Calculated properties

According to r²SCAN+rVV10, PdPt2S6 in P-3m1 has an energy of formation of -0.38 eV/atom.
At the r2SCAN meta-GGA level, Aurivillius-phase barium bismuth niobate shows an electrons' least distance to the next band, among the states near their edge of 0.04 eV and a holes' least distance to the next band, among the states near their edge of 0.00 eV.
At the r2SCAN meta-GGA level, the (111) surface of LuGa3 in Pm-3m (9.6 Å film) shows a work function of 4.13 eV.
At the r²SCAN+rVV10 level, ZnInTe2Br in I-42d shows a net moment of 0.00 μB/atom.
At the DFT (PBEsol) level, B1 rubidium chloride (under an applied pressure of 1 GPa) shows a volume of 33.2 Å³/atom. Experimentally, RbCl (Fm-3m) at ambient pressure has a volume of 35.60 Å³/atom (diffraction).
According to DFT (PBEsol), Ni3Zn2Sn2 in C2/m (remark: without LO-TO splitting) has a top optical phonon of 255 cm-1.
At the DFT-LDA level, zinc-blende gallium phosphide shows a mean electron mass of 0.31 m_e. When it is measured, the electron mass is 0.25 m_e (n-type, cyclotron mass, B along [100], pulsed-field cyclotron resonance).
According to r²SCAN+rVV10, sodium hexafluoroaluminate (Na3AlF6) in P21/c has a volume of 11.3 Å³/atom. In experiments on it, the volume is 11.72 Å³/atom (diffraction).
According to r²SCAN+rVV10, cubic sodium selenoantimonate in I-43m has a hole mass in the heaviest direction of 1.22 mₑ, a density-of-states mass of the holes of 2.47 mₑ, a holes' distance to the next band at their edge of 0.00 eV, a holes' least distance to the next band, among the states near their edge of 0.00 eV and a mean mass of the heavier carrier of 1.22 mₑ.
According to r2SCAN meta-GGA, La3Th5P8 in C2/m has a density of 7.24 g/cm³, an energy above competing phases of 2 meV/atom, a cohesive energy of 6.08 eV/atom and a states at Fermi level of 0.44 per eV per atom.
At the r2SCAN meta-GGA level, KNaMnI4 in I-4 shows a largest atomic moment of 4.45 μB, a magnetisation of 0.16 T and a lead of parallel spins over the best other order of 0.0 meV per magnetic atom.
According to r2SCAN meta-GGA, La2ScGaO6 in P21/c has a volume of 12.6 Å³/atom.
According to r2SCAN meta-GGA, MoB2P4 in P63mc has a bulk modulus of 161 GPa.
At the DFT (PBE) level, GeZrSi2O8 in Amm2 (at 1.5 GPa) (remark: doubtful) shows a hole mass (harmonic mean over directions) of 4.427 m_e.
According to r2SCAN meta-GGA, a scandium-for-barium substitution (ScBa) in barium hydride (BaH2) in Pnma (site fraction 1/8) has a substitution energy of 1.23 eV.
At the DFT (PBEsol) level, B1 sodium chloride (remark: without LO-TO splitting) shows a top optical phonon of 167 cm-1. Experiment gives NaCl (Fm-3m) a highest zone-centre phonon of 164 cm⁻¹ (film, far-infrared transmission).